aluminum oxide chloride (AlOCl) [Pca21]
functional: r²SCAN+rVV10
isochoric heat capacity (50 K): 13.8 J/(mol K)
isochoric heat capacity (100 K): 26.7 J/(mol K)
isochoric heat capacity (200 K): 43.8 J/(mol K)
isochoric heat capacity (298 K): 54.9 J/(mol K)
isochoric heat capacity (600 K): 68.1 J/(mol K)
isochoric heat capacity (1000 K): 72.3 J/(mol K)
observed: AlOCl (phase not stated): heat capacity = 13.6 cal/(mol K) (298 K)

K2HgSnSe4 [I-42m]
functional: r²SCAN+rVV10
isochoric heat capacity (50 K): 96.8 J/(mol K)
isochoric heat capacity (100 K): 155.2 J/(mol K)
isochoric heat capacity (200 K): 185.6 J/(mol K)
isochoric heat capacity (298 K): 192.8 J/(mol K)
isochoric heat capacity (600 K): 197.6 J/(mol K)
isochoric heat capacity (1000 K): 199.2 J/(mol K)

IrSe2F [R3m]
functional: r²SCAN+rVV10
isochoric heat capacity (50 K): 25.2 J/(mol K)
isochoric heat capacity (100 K): 56.8 J/(mol K)
isochoric heat capacity (200 K): 82.4 J/(mol K)
isochoric heat capacity (298 K): 90.4 J/(mol K)
isochoric heat capacity (600 K): 97.2 J/(mol K)
isochoric heat capacity (1000 K): 98.8 J/(mol K)

defect chalcopyrite zinc gallium sulfide (ZnGa2S4)
functional: DFT (r2SCAN)
isochoric heat capacity (50 K): 37.8 J/(mol K)
isochoric heat capacity (100 K): 84.0 J/(mol K)
isochoric heat capacity (200 K): 136.5 J/(mol K)
isochoric heat capacity (298 K): 155.4 J/(mol K)
isochoric heat capacity (600 K): 169.4 J/(mol K)
isochoric heat capacity (1000 K): 172.9 J/(mol K)
observed: ZnGa2S4 (phase not stated): heat capacity = 164.6 J/(mol K) (300 K, smoothed values)

sodium niobium oxide (NaNbO3) [R3c]
functional: DFT (r2SCAN)
isochoric heat capacity (50 K): 13.5 J/(mol K)
isochoric heat capacity (100 K): 43.5 J/(mol K)
isochoric heat capacity (200 K): 81.0 J/(mol K)
isochoric heat capacity (298 K): 98.5 J/(mol K)
isochoric heat capacity (600 K): 116.5 J/(mol K)
isochoric heat capacity (1000 K): 121.5 J/(mol K)

TaFeRuGa [F-43m]
functional: DFT (r2SCAN)
isochoric heat capacity (50 K): 16.4 J/(mol K)
isochoric heat capacity (100 K): 53.6 J/(mol K)
isochoric heat capacity (200 K): 84.0 J/(mol K)
isochoric heat capacity (298 K): 92.0 J/(mol K)
isochoric heat capacity (600 K): 97.6 J/(mol K)
isochoric heat capacity (1000 K): 99.2 J/(mol K)

AgBi5Te8 [F-43m]
functional: r²SCAN+rVV10
isochoric heat capacity (50 K): 227 J/(mol K)
isochoric heat capacity (100 K): 308 J/(mol K)
isochoric heat capacity (200 K): 337 J/(mol K)
isochoric heat capacity (298 K): 344 J/(mol K)
isochoric heat capacity (600 K): 349 J/(mol K)
isochoric heat capacity (1000 K): 349 J/(mol K)

Zn3Sn2O7 [Cmc21]
functional: DFT (r2SCAN)
isochoric heat capacity (50 K): 38 J/(mol K)
isochoric heat capacity (100 K): 101 J/(mol K)
isochoric heat capacity (200 K): 187 J/(mol K)
isochoric heat capacity (298 K): 233 J/(mol K)
isochoric heat capacity (600 K): 280 J/(mol K)
isochoric heat capacity (1000 K): 292 J/(mol K)

gallium(II) oxide (GaO) [P41212]
functional: DFT (r2SCAN)
isochoric heat capacity (50 K): 7.6 J/(mol K)
isochoric heat capacity (100 K): 18.4 J/(mol K)
isochoric heat capacity (200 K): 31.8 J/(mol K)
isochoric heat capacity (298 K): 38.8 J/(mol K)
isochoric heat capacity (600 K): 46.4 J/(mol K)
isochoric heat capacity (1000 K): 48.6 J/(mol K)

knorringite (Mg3Cr2Si3O12)
functional: r²SCAN+U
isochoric heat capacity (50 K): 28 J/(mol K)
isochoric heat capacity (100 K): 110 J/(mol K)
isochoric heat capacity (200 K): 252 J/(mol K)
isochoric heat capacity (298 K): 336 J/(mol K)
isochoric heat capacity (600 K): 442 J/(mol K)
isochoric heat capacity (1000 K): 476 J/(mol K)

Ba3SrF8 [I4/mmm]
functional: DFT (r2SCAN)
isochoric heat capacity (50 K): 67 J/(mol K)
isochoric heat capacity (100 K): 170 J/(mol K)
isochoric heat capacity (200 K): 253 J/(mol K)
isochoric heat capacity (298 K): 277 J/(mol K)
isochoric heat capacity (600 K): 294 J/(mol K)
isochoric heat capacity (1000 K): 298 J/(mol K)

SrGaAlSe4 [P4/nbm]
functional: r²SCAN+rVV10
isochoric heat capacity (50 K): 61.6 J/(mol K)
isochoric heat capacity (100 K): 113.4 J/(mol K)
isochoric heat capacity (200 K): 151.2 J/(mol K)
isochoric heat capacity (298 K): 163.1 J/(mol K)
isochoric heat capacity (600 K): 171.5 J/(mol K)
isochoric heat capacity (1000 K): 173.6 J/(mol K)

YbBi2O4Br [P4/mmm]
functional: DFT (r2SCAN)
isochoric heat capacity (50 K): 52.8 J/(mol K)
isochoric heat capacity (100 K): 96.0 J/(mol K)
isochoric heat capacity (200 K): 147.2 J/(mol K)
isochoric heat capacity (298 K): 171.2 J/(mol K)
isochoric heat capacity (600 K): 191.2 J/(mol K)
isochoric heat capacity (1000 K): 196.8 J/(mol K)

SrBi2O6 [P63/mcm]
functional: DFT (r2SCAN)
isochoric heat capacity (50 K): 41.4 J/(mol K)
isochoric heat capacity (100 K): 86.4 J/(mol K)
isochoric heat capacity (200 K): 146.7 J/(mol K)
isochoric heat capacity (298 K): 179.1 J/(mol K)
isochoric heat capacity (600 K): 211.5 J/(mol K)
isochoric heat capacity (1000 K): 219.6 J/(mol K)

Zn2TeS [P-4m2]
functional: DFT (r2SCAN)
isochoric heat capacity (50 K): 32.8 J/(mol K)
isochoric heat capacity (100 K): 64.0 J/(mol K)
isochoric heat capacity (200 K): 87.2 J/(mol K)
isochoric heat capacity (298 K): 93.6 J/(mol K)
isochoric heat capacity (600 K): 98.4 J/(mol K)
isochoric heat capacity (1000 K): 99.2 J/(mol K)

γ-InSe [R3m]
functional: r²SCAN+rVV10
isochoric heat capacity (50 K): 21.2 J/(mol K)
isochoric heat capacity (100 K): 36.4 J/(mol K)
isochoric heat capacity (200 K): 45.6 J/(mol K)
isochoric heat capacity (298 K): 47.8 J/(mol K)
isochoric heat capacity (600 K): 49.4 J/(mol K)
isochoric heat capacity (1000 K): 49.8 J/(mol K)
observed: heat capacity = 49.42 J/(mol K) (298.15 K, adiabatic calorimetry)

Ti4TaC5 [I4/m]
functional: DFT (r2SCAN)
isochoric heat capacity (50 K): 11 J/(mol K)
isochoric heat capacity (100 K): 49 J/(mol K)
isochoric heat capacity (200 K): 124 J/(mol K)
isochoric heat capacity (298 K): 173 J/(mol K)
isochoric heat capacity (600 K): 225 J/(mol K)
isochoric heat capacity (1000 K): 240 J/(mol K)

Sr3InP3 [Pnma]
functional: r²SCAN+rVV10
isochoric heat capacity (50 K): 56.0 J/(mol K)
isochoric heat capacity (100 K): 113.4 J/(mol K)
isochoric heat capacity (200 K): 153.3 J/(mol K)
isochoric heat capacity (298 K): 164.5 J/(mol K)
isochoric heat capacity (600 K): 172.2 J/(mol K)
isochoric heat capacity (1000 K): 173.6 J/(mol K)

InAlSnF6 [Cm]
functional: r²SCAN+rVV10
isochoric heat capacity (50 K): 58.5 J/(mol K)
isochoric heat capacity (100 K): 105.3 J/(mol K)
isochoric heat capacity (200 K): 163.8 J/(mol K)
isochoric heat capacity (298 K): 190.8 J/(mol K)
isochoric heat capacity (600 K): 214.2 J/(mol K)
isochoric heat capacity (1000 K): 220.5 J/(mol K)

thorium orthogermanate (ThGeO4) [I41/a]
functional: DFT (r2SCAN)
isochoric heat capacity (50 K): 18.0 J/(mol K)
isochoric heat capacity (100 K): 48.6 J/(mol K)
isochoric heat capacity (200 K): 90.6 J/(mol K)
isochoric heat capacity (298 K): 113.4 J/(mol K)
isochoric heat capacity (600 K): 138.0 J/(mol K)
isochoric heat capacity (1000 K): 145.2 J/(mol K)

Hg3BeTe4 [I-42m]
functional: r²SCAN+rVV10
isochoric heat capacity (50 K): 104.8 J/(mol K)
isochoric heat capacity (100 K): 151.2 J/(mol K)
isochoric heat capacity (200 K): 180.0 J/(mol K)
isochoric heat capacity (298 K): 189.6 J/(mol K)
isochoric heat capacity (600 K): 196.8 J/(mol K)
isochoric heat capacity (1000 K): 198.4 J/(mol K)

NaZnAs [P4/nmm]
functional: DFT (r2SCAN)
isochoric heat capacity (50 K): 25.8 J/(mol K)
isochoric heat capacity (100 K): 53.4 J/(mol K)
isochoric heat capacity (200 K): 68.4 J/(mol K)
isochoric heat capacity (298 K): 71.7 J/(mol K)
isochoric heat capacity (600 K): 74.1 J/(mol K)
isochoric heat capacity (1000 K): 74.7 J/(mol K)

Na3Eu(CO3)3 [Ama2]
functional: DFT (r2SCAN)
isochoric heat capacity (50 K): 56 J/(mol K)
isochoric heat capacity (100 K): 146 J/(mol K)
isochoric heat capacity (200 K): 224 J/(mol K)
isochoric heat capacity (298 K): 266 J/(mol K)
isochoric heat capacity (600 K): 336 J/(mol K)
isochoric heat capacity (1000 K): 371 J/(mol K)

BaMn2FeSi2O9 [C2]
functional: r²SCAN+U
isochoric heat capacity (50 K): 44 J/(mol K)
isochoric heat capacity (100 K): 114 J/(mol K)
isochoric heat capacity (200 K): 213 J/(mol K)
isochoric heat capacity (298 K): 268 J/(mol K)
isochoric heat capacity (600 K): 336 J/(mol K)
isochoric heat capacity (1000 K): 358 J/(mol K)

ZrVSi2O7 [C2]
functional: r²SCAN+U
isochoric heat capacity (50 K): 20 J/(mol K)
isochoric heat capacity (100 K): 67 J/(mol K)
isochoric heat capacity (200 K): 140 J/(mol K)
isochoric heat capacity (298 K): 184 J/(mol K)
isochoric heat capacity (600 K): 241 J/(mol K)
isochoric heat capacity (1000 K): 261 J/(mol K)

Rb3InS3 [C2/m]
functional: r²SCAN+rVV10
isochoric heat capacity (50 K): 84.7 J/(mol K)
isochoric heat capacity (100 K): 128.8 J/(mol K)
isochoric heat capacity (200 K): 158.2 J/(mol K)
isochoric heat capacity (298 K): 166.6 J/(mol K)
isochoric heat capacity (600 K): 172.2 J/(mol K)
isochoric heat capacity (1000 K): 173.6 J/(mol K)

MgZr4O9 [C2/m]
functional: DFT (r2SCAN)
isochoric heat capacity (50 K): 24 J/(mol K)
isochoric heat capacity (100 K): 88 J/(mol K)
isochoric heat capacity (200 K): 200 J/(mol K)
isochoric heat capacity (298 K): 260 J/(mol K)
isochoric heat capacity (600 K): 322 J/(mol K)
isochoric heat capacity (1000 K): 339 J/(mol K)

Cs2PdI2Cl4 [I4/mmm]
functional: r²SCAN+rVV10
isochoric heat capacity (50 K): 122.4 J/(mol K)
isochoric heat capacity (100 K): 172.8 J/(mol K)
isochoric heat capacity (200 K): 206.1 J/(mol K)
isochoric heat capacity (298 K): 215.1 J/(mol K)
isochoric heat capacity (600 K): 222.3 J/(mol K)
isochoric heat capacity (1000 K): 223.2 J/(mol K)

CuGaGeTe4 [I-4]
functional: r²SCAN+rVV10
isochoric heat capacity (50 K): 76.3 J/(mol K)
isochoric heat capacity (100 K): 129.5 J/(mol K)
isochoric heat capacity (200 K): 160.3 J/(mol K)
isochoric heat capacity (298 K): 168.0 J/(mol K)
isochoric heat capacity (600 K): 172.9 J/(mol K)
isochoric heat capacity (1000 K): 174.3 J/(mol K)

Zr3N4 [R-3m]
functional: DFT (r2SCAN)
isochoric heat capacity (50 K): 20.3 J/(mol K)
isochoric heat capacity (100 K): 54.6 J/(mol K)
isochoric heat capacity (200 K): 103.6 J/(mol K)
isochoric heat capacity (298 K): 130.9 J/(mol K)
isochoric heat capacity (600 K): 161.0 J/(mol K)
isochoric heat capacity (1000 K): 169.4 J/(mol K)

ZnInON [Pmc21]
functional: DFT (r2SCAN)
isochoric heat capacity (50 K): 18.0 J/(mol K)
isochoric heat capacity (100 K): 39.2 J/(mol K)
isochoric heat capacity (200 K): 65.6 J/(mol K)
isochoric heat capacity (298 K): 79.6 J/(mol K)
isochoric heat capacity (600 K): 93.6 J/(mol K)
isochoric heat capacity (1000 K): 97.6 J/(mol K)

Mg2InPN4 [Pmn21]
functional: DFT (r2SCAN)
isochoric heat capacity (50 K): 12.8 J/(mol K)
isochoric heat capacity (100 K): 40.8 J/(mol K)
isochoric heat capacity (200 K): 95.2 J/(mol K)
isochoric heat capacity (298 K): 132.0 J/(mol K)
isochoric heat capacity (600 K): 176.0 J/(mol K)
isochoric heat capacity (1000 K): 190.4 J/(mol K)